Simulation summary

Nb₂Se₃ in P2₁/m, monoclinic / r2SCAN+rVV10 / magnetisation: 0.011 T / spin polarisation at Fermi level: -20 %
InAl₂P₃ in Cc, monoclinic, Si-for-Al substitution, site 4a at 0.0 0.42 1 / HSE06 / transition level above valence band (+1/0): 2.28 eV / transition level below conduction band (+1/0): 0.04 eV
AgAsSe in P21 / r²SCAN / volume: 23.9 Å³/atom
MgVN₂ in P2/c, monoclinic / r²SCAN / electron density of states mass: 1.8 m_e / effective density of conduction states at 300 K: 6.1e+19 per cm³ / distance to the next conduction band of its spin: 0.14 eV / hole mass: 1.1 m_e / hole density of states mass: 1.4 m_e / effective density of valence states at 300 K: 4.4e+19 per cm³
HfCoRhIn in F-43m, cubic / r²SCAN / magnetic moment: 0.00 μB/atom
YSi₂ (001) [I4₁/amd]/BiSe₂ (100) [C2/m] / r2SCAN+rVV10 / shortest distance across: 2.26 Å / interface dipole: -0.635 eV
CsCr₂Cl₆ in P-31m, trigonal / HSE06 / sizes of the largest moments within atomic spheres (Cr): 3.16 μB
WRu₃ in P-6m2, hexagonal / r²SCAN (remark: without LO-TO splitting) / highest zone-center phonon: 213 cm-1
LaIrGa₅ in P4/mmm, tetragonal / r²SCAN / volume: 19.5 Å³/atom
Nb13In3 in Amm2 / r²SCAN / mean Bader charge (Nb): 0.14 e / mean Bader charge (In): -0.59 e
Ca₃BiO₃Cl₃ in Pnma, orthorhombic / r²SCAN / highest phonon frequency: 620 cm-1 / highest longitudinal phonon frequency at gamma: 620 cm-1 / mean phonon frequency: 232 cm-1 / Debye temperature of the mean phonon frequency: 445 K / widest phonon gap: 26 cm-1 / zero point energy: 43.1 meV/atom
RbBa₂Cr₂Cl₁₁ in I4/mmm, tetragonal / r2SCAN+U+rVV10 shifted to the HSE06 gap / onset of direct absorption at 1 per μm: 4.03 eV / calculated onset above band gap: 0.14 eV / onset of direct absorption at 10 per μm: 4.48 eV / direct absorption at 589 nm: 0.00 per μm / efficiency of an ideal solar cell 0.5 μm thick by direct absorption: 0.0 %
LaAg₅Se₄ in C2/m, monoclinic, -1.6% biaxial strain in the (100) plane / MACE-MPA-0 (machine-learned potential) / energy relative to the unstrained cell: 2.148 meV/atom / mean in-plane stress, positive in tension: -0.862 GPa
Si₃Ge (112) [P-4m2] [diamond structure (110)]/ZnSe (110) [F-43m] heterojunction / r2SCAN+rVV10 (remark: not checked against measurements) / valence offset (film less substrate): 0.94 eV / conduction offset (film less substrate): -0.38 eV
SO₂ in Aea2, orthorhombic, at 2 GPa / HSE06+D3 / volume: 16.0 Å³/atom [experiment: SO2 (Aea2) at ambient pressure: volume 18.45 Å³/atom (143 K, diffraction)]
NaKO in R3m, rhombohedral / r²SCAN / calculated smallest direct gap: 2.047 eV